Simulation summary

## MoCl6 [P-31m, no. 162], at 1 GPa
HSE06+D3 results
m_e*: 1.06 m₀

## amorphous Sn15Ge12Se73
r2SCAN+rVV10 results
remark: a learned potential made the glass
mass density (ρ): 4.57 g cm⁻³

## CaLaPt10Sb2 [R-3, no. 148]
r²SCAN results
average volume of calcium atoms by Bader partitioning: 13.0 Å^3
average volume of lanthanum atoms by Bader partitioning: 18.8 Å^3
average volume of platinum atoms by Bader partitioning: 19.3 Å^3
average volume of antimony atoms by Bader partitioning: 17.8 Å^3

## Na3AsOS3 [Cmc2_1, no. 36]
r2SCAN with spin–orbit coupling results
valence-band spin splitting Δ_v: 0.00 meV
spin-splitting energy ΔE (CB): 0.00 meV

## Hf3Pd4 [R-3]
r²SCAN results
K_0: 170 GPa

## ScMgNiGa [F-43m, no. 216]
r²SCAN results
absorptive part of the interband relative permittivity at 3 eV: 13
absorptive part of the interband relative permittivity at 5 eV: 6.9

## Ti2FeN [P6_3/mmc, no. 194]
r²SCAN results
remark: doubtful
formation energy per atom: -0.93 eV atom⁻¹

## Pt3AuZn8 [I4/mmm, no. 139]
r²SCAN results
R(450 nm): 68 %
R(550 nm): 75 %
R(633 nm): 80 %
R(650 nm): 81 %

## CaGd2Te4 [C2/m, no. 12]
r²SCAN results
volume: 36.0 Å³ per atom

## Sr3MgGeN4 [Pnna, no. 52]
r²SCAN results
zz component of the Mg electric-field-gradient tensor in its principal axis system: -1.89 ×10²¹ V/m²
(V_xx − V_yy)/V_zz at the Mg site: 0.35
Mg quadrupolar coupling constant C_Q (absolute value): 9.10 MHz
highest NQR transition frequency for Mg: 2.67 MHz
zz component of the Ge electric-field-gradient tensor in its principal axis system: -3.67 ×10²¹ V/m²
(V_xx − V_yy)/V_zz at the Ge site: 0.51

## Ni5In [Cmmm, no. 65]
r²SCAN results
calculated E_gap: 0.00 eV

## Al2Te2Se [Cc, no. 9]
HSE results
calculated smallest direct band-gap energy E_g,dir: 2.92 eV

## WMo3Se4S4 [P-6m2]
r2SCAN+rVV10 results
average volume of tungsten atoms by Bader partitioning: 13.9 Å^3
average volume of molybdenum atoms by Bader partitioning: 13.0 Å^3
average volume of selenium atoms by Bader partitioning: 23.2 Å^3
average volume of sulfur atoms by Bader partitioning: 21.6 Å^3

## Cu2(OH)3Cl [C2/m]
r²SCAN results
electron DOS mass m_de: 1.9 m₀
electron effective density of states (Nc) at 300 K: 6.8e+19 cm⁻³
CB1–CB2 separation within the CBM spin channel: 0.55 eV
E_CBM(opposite spin) − E_CBM: 0.11 eV
hole effective mass m_h*: 3.2 m₀
valence-band density-of-states effective mass: 2.0 m₀

## LiPrHf2N4 [Cmcm]
HSE results
remark: 4f levels left out
calculated smallest direct band-gap energy E_g,dir: 1.12 eV
calculated band gap with SOC: 0.79 eV
calculated smallest direct gap including spin–orbit coupling (SOC): 1.11 eV

## TlUCl5 [C2/c, no. 15]
HSE results
calculated smallest direct band-gap energy E_g,dir: 3.33 eV

## NaClO3 [P213]
HSE06+D3 results
formation energy per atom: -0.71 eV atom⁻¹
expt.: formation enthalpy = -359 kJ/mol (298 K)

## sapphire (Al2O3)
r²SCAN results
fixed-lattice el-ph contribution to dE_g/dT at 300 K: -0.57 meV/K
band gap ZPR at fixed lattice parameters: -719 meV
explicit electron-phonon contribution to the E_g shift at 300 K (zero-point plus thermal): -787 meV

## CaMg6Ga2 [P4/mmm]
r²SCAN results
ε_1 at 633 nm: -21
ε_2 at 633 nm: 21

## hexagonal FeInO3 [P63/mmc]
r2SCAN+U results
volume: 11.8 Å³ per atom
expt.: volume = 11.67 Å³/atom (296 K, diffraction)

## KZnSb [P6_3/mmc, no. 194]
r2SCAN+rVV10 results
1D u_rms(K) at 298 K: 0.144 Å
1D u_rms(Zn) at 298 K: 0.119 Å
1D u_rms(Sb) at 298 K: 0.119 Å

## Na2RaP2 [I4/mmm]
r2SCAN with spin–orbit coupling results
r2SCAN gap with SOC: 0.59 eV

## BeCd3Te4 [Amm2]
LC-ωPBE results
volume: 30.2 Å³ per atom

## Mg2La3In [C2/m, no. 12], Hg_{In} center, 1 in every 4 substituted
r²SCAN results
density of states N(E) averaged over approximately E_F ± 0.4 eV: 0.937 states/eV per atom

## Zr2Cr2Mn15 [Cm, no. 8]
r²SCAN results
net magnetic moment μ: 0.00 Bohr magnetons per atom

## TeS2 [C2, no. 5], (100)-plane biaxial strain: +1.2%
PBEsol on HSE06 bands with spin–orbit coupling results
electron mobility averaged over all directions at 300 K: 22.43 cm² V⁻¹ s⁻¹
average electron mobility in the strained plane at 300 K: 26.52 cm² V⁻¹ s⁻¹
mobility of electrons along the normal to the strained plane at T = 300 K: 14.24 cm² V⁻¹ s⁻¹
hole mobility at 300 K averaged over x, y and z: 54.44 cm² V⁻¹ s⁻¹
average hole mobility in the strained plane at 300 K: 66.70 cm² V⁻¹ s⁻¹
hole mobility μ_⊥ at 300 K (perpendicular to the strain plane): 29.91 cm² V⁻¹ s⁻¹

## Ca2Pt3Ga [R-3m]
r²SCAN results
remark: metallic, and in good metals electrons carry most of the heat
Pugh ratio (K/G): 2.40
compressional wave velocity: 4.23 km s⁻¹
v_t: 2.19 km s⁻¹
mean sound velocity v_m: 2.45 km s⁻¹
Debye temperature T_D: 276 K
minimum phonon thermal conductivity: 0.69 W/(m K)

## Ba3Pd2Pt7 [R-3m, no. 166]
r²SCAN results
hyperbolic window width: 0.00 eV
mean interband ε″ (800–2500 nm): 34

## ThOI2 [R3m, no. 160], atomically thin sheet, 2 layers thick
HSE06+D3(BJ) results
surface electron affinity: 3.91 eV

## BaPdBi2 [Cmcm, no. 63]
r2SCAN+rVV10 results
K_0: 55 GPa

## BiSiTe3 [R-3, no. 148], mobile electrons
HSE06 with spin–orbit coupling results
thermopower at 900 K for a doping level of 1e+18 cm⁻³: -160 μV/K
thermopower at 900 K for a doping level of 1e+19 cm⁻³: -278 μV/K
thermopower at 900 K for a doping level of 1e+20 cm⁻³: -160 μV/K

## Hf3Rh2Ga3 [P-62m, no. 189]
r²SCAN results
⟨q_Bader⟩(Hf): 1.61 e
⟨q_Bader⟩(Rh): -1.66 e
⟨q_Bader⟩(Ga): -0.51 e